DFT results

DFT-r2SCAN predicts that MnFeCoB (F-43m) has a bulk modulus K of 241 GPa. DFT-r2SCAN predicts that ScTeCl (Cmcm) has an electronic dielectric constant of 7.24. rev-vdW-DF2 predicts that ordered BiI0.5Br0.5 (C2/m) has a formation enthalpy of -0.37 eV/atom. DFT-PBEsol gives TiWAlC (P63mc) a bulk modulus K of 188 GPa. DFT-r2SCAN predicts that CaFe2Se4 (P4/nbm) has a maximum local magnetic moment of 3.41 μ_B, a saturation magnetic polarisation Js of 0.00 T and an energy of the lowest non-ferromagnetic order relative to the ferromagnetic state of -543 meV per magnetic atom. DFT-r2SCAN gives SrHg(SCN)4 (I222) an average volume per atom of 21.9 Å³ per atom. DFT-HSE06 gives BeZnO2(11-20) (P3m1) (4.5 Å film) a calculated direct band gap of 4.317 eV. DFT-PBEsol predicts that hexagonal close-packed Lu has a lowest q = 0 optical phonon frequency ν_opt (minus sign if imaginary) of 72.51 cm^-1, a phonon-limited basal-plane resistivity at 300 K of 53.62 μΩ cm, a c-axis resistivity due to electron-phonon scattering at 300 K of 24.76 μΩ cm, an electron-phonon coupling constant λ of 0.573 and an electronic mean free path at T = 300 K of 2.683 nm. Measurements on it find a resistivity of 76.6 μΩ cm (in the basal plane, 295 K, handbook value), a resistivity of 34.7 μΩ cm (single crystal, along c, 298 K) and an electron–phonon coupling constant of 0.31.